Experimental results

composition	cell volume V (lab-measured)
CeBe13 (Fm-3c, Z = 8, 100 K, diffraction)	1117 Å³, or 9.97 Å³ per atom
PtGa (chiral cubic, FeSi-type, P213, 8 atoms per cell, single crystal, 300 K, single-crystal X-ray diffraction)	118.5 Å³, or 14.81 Å³ per atom
Ti2C (Fd-3m, Z = 16, ordered carbon vacancies, 33 at.% C)	636.1 Å³, or 13.25 Å³ per atom
LiTi2O4 (spinel, Fd-3m, 56 atoms per cell, powder X-ray diffraction)	593.8 Å³, or 10.60 Å³ per atom
TaZn2 (MgNi2 type (C36), P63/mmc, 24 atoms per cell)	356.6 Å³, or 14.86 Å³ per atom
Cr (Im-3m, 2 atoms per cell)	24.39 Å³, or 12.19 Å³ per atom
Na2Se (anti-fluorite, Fm-3m, Z = 4, 298 K)	317.9 Å³, or 26.49 Å³ per atom
CdMg(CO3)2 (R-3, hexagonal axes, Z = 3, 295 K, powder XRD)	310.3 Å³, or 10.34 Å³ per atom
Na6UMo4O18 (P-1, 58 atoms per cell, diffraction)	867 Å³, or 14.95 Å³ per atom
Cs2HgBr4 (Pna21, 28 atoms per cell, 295 K, diffraction)	1137 Å³, or 40.61 Å³ per atom
HfPd (Cmcm, Z = 4, polycrystal, Rietveld refinement)	147.7 Å³, or 18.46 Å³ per atom
BrF3 (Cmc21, 16 atoms per cell, diffraction)	257.2 Å³, or 16.07 Å³ per atom
Li2ZnGe (cubic, F-43m, 16 atoms per cell, single crystal, 298 K, single-crystal X-ray diffraction)	229.6 Å³, or 14.35 Å³ per atom
FeGa2O4 (inverse spinel, Fd-3m, Z = 8)	584.3 Å³, or 10.43 Å³ per atom
MoO3 (P21/c, Z = 8, diffraction)	421.7 Å³, or 13.18 Å³ per atom
NiHg (P4/mmm, 2 atoms per cell, diffraction)	27.96 Å³, or 13.98 Å³ per atom
CdH4C4O6 (P21/c, Z = 4, 291 K, diffraction)	604.1 Å³, or 10.07 Å³ per atom
NaAl11O17 (β-Al2O3, P63/mmc, 58 atoms per cell)	609.7 Å³, or 10.51 Å³ per atom
RbH2PO4 (I-42d, 32 atoms per cell, neutron diffraction)	422.4 Å³, or 13.20 Å³ per atom
Mo3Sb7 (cubic Ir3Ge7-type, Im-3m, 40 atoms per cell, 300 K, powder X-ray diffraction)	876.2 Å³, or 21.90 Å³ per atom
PIr2 (Fm-3m, 12 atoms per cell, diffraction)	170.3 Å³, or 14.19 Å³ per atom
LiMgSnAu (F-43m, Z = 4, diffraction)	270.2 Å³, or 16.89 Å³ per atom
ZrMn1.5Ni0.5 (alloy, C14, P63/mmc, Z = 4, X-ray diffraction)	177 Å³, or 14.75 Å³ per atom
AlMo4S8 (F-43m, Z = 4, diffraction)	917.9 Å³, or 17.65 Å³ per atom